Simulation summary

aluminum oxide chloride [Pca2_1] was studied in r2SCAN+rVV10, where its dE_g/dP equals 38.4 meV/GPa, its calculated band-gap deformation potential dE_g/d ln V equals -0.82 eV, its calculated volume deformation potential of the minimum direct band gap equals -0.82 eV and its modulus of hydrostatic compression equals 21.3 GPa. potassium manganate(V) [P2_13] was studied in r2SCAN+U, where its dE_g/dP equals 6.7 meV/GPa, its calculated band-gap deformation potential dE_g/d ln V equals -0.23 eV, its calculated volume deformation potential of the minimum direct band gap equals 0.03 eV, its slope of ln(magnetic moment) vs. ln(volume) equals 0.08 and its modulus of hydrostatic compression equals 34.9 GPa. Sr2AgF8 [Immm] was studied in r2SCAN meta-GGA, where its dE_g/dP equals -39.4 meV/GPa, its calculated band-gap deformation potential dE_g/d ln V equals 2.38 eV, its calculated volume deformation potential of the minimum direct band gap equals 2.38 eV, its slope of ln(magnetic moment) vs. ln(volume) equals 0.26 and its modulus of hydrostatic compression equals 60.5 GPa. LaRhF6 [Fm-3m] was studied in r2SCAN meta-GGA, where its dE_g/dP equals 35.0 meV/GPa, its calculated band-gap deformation potential dE_g/d ln V equals -2.93 eV, its calculated volume deformation potential of the minimum direct band gap equals -2.94 eV and its modulus of hydrostatic compression equals 83.5 GPa. MnV2SbO8 [Cmmm] was studied in r2SCAN+U, where its dE_g/dP equals 13.1 meV/GPa, its calculated band-gap deformation potential dE_g/d ln V equals -3.06 eV, its slope of ln(magnetic moment) vs. ln(volume) equals 0.47 and its modulus of hydrostatic compression equals 233 GPa. CdPtF6 [R-3] was studied in r2SCAN meta-GGA, where its dE_g/dP equals 65.7 meV/GPa, its calculated band-gap deformation potential dE_g/d ln V equals -2.05 eV, its calculated volume deformation potential of the minimum direct band gap equals -2.05 eV and its modulus of hydrostatic compression equals 31.1 GPa. C9H6EuN3O7 [P-1] was studied in r2SCAN+rVV10, where its dE_g/dP equals 26.7 meV/GPa, its calculated band-gap deformation potential dE_g/d ln V equals -0.56 eV, its calculated volume deformation potential of the minimum direct band gap equals -0.73 eV, its slope of ln(magnetic moment) vs. ln(volume) equals 0.09 and its modulus of hydrostatic compression equals 20.8 GPa. Within r2SCAN+rVV10, K2Sc2ZrS6 [C2/m] is found to have a dE_g/dP of -45.4 meV/GPa, a calculated band-gap deformation potential dE_g/d ln V of 2.00 eV, a calculated volume deformation potential of the minimum direct band gap of 0.54 eV and a modulus of hydrostatic compression of 44.0 GPa. MnRhTaO6 [P4_2nm] was studied in r2SCAN+U, where its dE_g/dP equals 21.2 meV/GPa, its calculated band-gap deformation potential dE_g/d ln V equals -5.22 eV, its calculated volume deformation potential of the minimum direct band gap equals -5.43 eV, its slope of ln(magnetic moment) vs. ln(volume) equals 0.80 and its modulus of hydrostatic compression equals 246 GPa. Bi4SnS7 [P2_1/m] was studied in r2SCAN+rVV10, where its dE_g/dP equals -40.7 meV/GPa, its calculated band-gap deformation potential dE_g/d ln V equals 1.22 eV, its calculated volume deformation potential of the minimum direct band gap equals 1.15 eV and its modulus of hydrostatic compression equals 29.9 GPa. CrTi2F9 [C2] was studied in r2SCAN+U, where its dE_g/dP equals -23.9 meV/GPa, its calculated band-gap deformation potential dE_g/d ln V equals 2.54 eV, its calculated volume deformation potential of the minimum direct band gap equals 2.46 eV, its slope of ln(magnetic moment) vs. ln(volume) equals 0.13 and its modulus of hydrostatic compression equals 106 GPa. Within r2SCAN+rVV10, germanium ditelluride [I-42d] is found to have a dE_g/dP of -388 meV/GPa, a calculated band-gap deformation potential dE_g/d ln V of 5.06 eV, a calculated volume deformation potential of the minimum direct band gap of 6.43 eV and a modulus of hydrostatic compression of 13.0 GPa. C6H16CdN2O11 [C2/c] was studied in r2SCAN+rVV10, where its dE_g/dP equals -8.7 meV/GPa, its calculated band-gap deformation potential dE_g/d ln V equals 0.16 eV, its calculated volume deformation potential of the minimum direct band gap equals 0.14 eV and its modulus of hydrostatic compression equals 18.9 GPa. Within r2SCAN meta-GGA, MgSc2O4 [Fd-3m] is found to have a dE_g/dP of 5.4 meV/GPa, a calculated band-gap deformation potential dE_g/d ln V of -0.84 eV, a calculated volume deformation potential of the minimum direct band gap of -0.84 eV and a modulus of hydrostatic compression of 156 GPa. Within r2SCAN+rVV10, GdAgTe2 [P-42_1m] is found to have a dE_g/dP of -32.9 meV/GPa, a calculated band-gap deformation potential dE_g/d ln V of 1.48 eV, a calculated volume deformation potential of the minimum direct band gap of 1.44 eV, a slope of ln(magnetic moment) vs. ln(volume) of 0.00 and a modulus of hydrostatic compression of 44.9 GPa. Ba2CaSeO6 [Fm-3m] was studied in r2SCAN meta-GGA, where its dE_g/dP equals 63.5 meV/GPa, its calculated band-gap deformation potential dE_g/d ln V equals -7.83 eV, its calculated volume deformation potential of the minimum direct band gap equals -7.83 eV and its modulus of hydrostatic compression equals 123 GPa. C9H10N2S [P-1] was studied in r2SCAN+rVV10, where its dE_g/dP equals -37.5 meV/GPa, its calculated band-gap deformation potential dE_g/d ln V equals 0.49 eV, its calculated volume deformation potential of the minimum direct band gap equals 0.42 eV and its modulus of hydrostatic compression equals 13.1 GPa. Within r2SCAN meta-GGA, Sr4Rh2HfO9 [P321] is found to have a dE_g/dP of 9.5 meV/GPa, a calculated band-gap deformation potential dE_g/d ln V of -1.05 eV, a calculated volume deformation potential of the minimum direct band gap of -0.98 eV and a modulus of hydrostatic compression of 110 GPa. CsZnInCl4 [P21/m] was studied in r2SCAN+rVV10, where its dE_g/dP equals -134 meV/GPa, its calculated band-gap deformation potential dE_g/d ln V equals 2.26 eV, its calculated volume deformation potential of the minimum direct band gap equals 2.44 eV and its modulus of hydrostatic compression equals 16.9 GPa. Within r2SCAN meta-GGA, AgIrF7 [Pnma] is found to have a dE_g/dP of 68.5 meV/GPa, a calculated band-gap deformation potential dE_g/d ln V of -1.24 eV, a calculated volume deformation potential of the minimum direct band gap of -1.03 eV, a slope of ln(magnetic moment) vs. ln(volume) of -0.15 and a modulus of hydrostatic compression of 18.1 GPa. Within r2SCAN meta-GGA, manganese selenogallate [I-42m] is found to have a dE_g/dP of 44.4 meV/GPa, a calculated band-gap deformation potential dE_g/d ln V of -1.80 eV, a calculated volume deformation potential of the minimum direct band gap of -1.60 eV, a slope of ln(magnetic moment) vs. ln(volume) of 0.06 and a modulus of hydrostatic compression of 40.7 GPa. In experiments on MnGa2Se4 (low-pressure tetragonal phase, I-4), the bulk modulus is 44 GPa (high-pressure X-ray diffraction). Within r2SCAN+rVV10, Rb2NbSCl5 [I4mm] is found to have a dE_g/dP of -65.0 meV/GPa, a calculated band-gap deformation potential dE_g/d ln V of 1.22 eV, a calculated volume deformation potential of the minimum direct band gap of 1.29 eV and a modulus of hydrostatic compression of 18.7 GPa. C16H20AuN4NaO4S6 [P-1] was studied in r2SCAN+rVV10, where its dE_g/dP equals -49.6 meV/GPa, its calculated band-gap deformation potential dE_g/d ln V equals 0.61 eV, its calculated volume deformation potential of the minimum direct band gap equals 0.61 eV and its modulus of hydrostatic compression equals 12.4 GPa. Within r2SCAN+rVV10, NaCl·2H2O [P2_1/c] is found to have a dE_g/dP of 161 meV/GPa, a calculated band-gap deformation potential dE_g/d ln V of -3.62 eV, a calculated volume deformation potential of the minimum direct band gap of -3.62 eV and a modulus of hydrostatic compression of 22.4 GPa. Within r2SCAN meta-GGA, Li2PdP2O7 [Imma] is found to have a dE_g/dP of -31.1 meV/GPa, a calculated band-gap deformation potential dE_g/d ln V of 0.85 eV, a calculated volume deformation potential of the minimum direct band gap of 0.68 eV and a modulus of hydrostatic compression of 27.3 GPa. KTm2Cu3Se5 [Cmcm] was studied in r2SCAN meta-GGA (remark: 4f levels left out), where its dE_g/dP equals -50.2 meV/GPa, its calculated band-gap deformation potential dE_g/d ln V equals 2.61 eV, its calculated volume deformation potential of the minimum direct band gap equals 2.16 eV and its modulus of hydrostatic compression equals 52.0 GPa. β-beryllium dichloride was studied in r2SCAN meta-GGA, where its dE_g/dP equals -246 meV/GPa, its calculated band-gap deformation potential dE_g/d ln V equals 2.25 eV, its calculated volume deformation potential of the minimum direct band gap equals 2.25 eV and its modulus of hydrostatic compression equals 9.2 GPa. Within r2SCAN meta-GGA, barium tungsten oxide [Cmcm] is found to have a dE_g/dP of 19.9 meV/GPa, a calculated band-gap deformation potential dE_g/d ln V of -1.73 eV, a calculated volume deformation potential of the minimum direct band gap of -2.58 eV and a modulus of hydrostatic compression of 87.1 GPa. When BaWO4 (scheelite, I41/a) is measured, the pressure slope of the gap is 8.9 meV/GPa (direct gap) and the bulk modulus is 57 GPa (powder x-ray diffraction under pressure). Within r2SCAN meta-GGA, Li2BeCl4 [Pnma] is found to have a dE_g/dP of 163 meV/GPa, a calculated band-gap deformation potential dE_g/d ln V of -4.24 eV, a calculated volume deformation potential of the minimum direct band gap of -4.24 eV and a modulus of hydrostatic compression of 26.0 GPa. Within r2SCAN meta-GGA, sodium yttrium borohydride [C222_1] is found to have a dE_g/dP of -1196 meV/GPa, a calculated band-gap deformation potential dE_g/d ln V of 2.98 eV, a calculated volume deformation potential of the minimum direct band gap of 3.49 eV and a modulus of hydrostatic compression of 2.5 GPa. RuNb3(PO4)6 [R3] was studied in r2SCAN meta-GGA, where its dE_g/dP equals 10.4 meV/GPa, its calculated band-gap deformation potential dE_g/d ln V equals -0.64 eV, its calculated volume deformation potential of the minimum direct band gap equals -0.66 eV and its modulus of hydrostatic compression equals 60.9 GPa. Within r2SCAN+rVV10, Ba5Sb3 [P6_3/mcm] is found to have a dE_g/dP of 51.7 meV/GPa, a calculated band-gap deformation potential dE_g/d ln V of -1.39 eV, a calculated volume deformation potential of the minimum direct band gap of 0.14 eV, a slope of ln(magnetic moment) vs. ln(volume) of 0.04 and a modulus of hydrostatic compression of 26.8 GPa.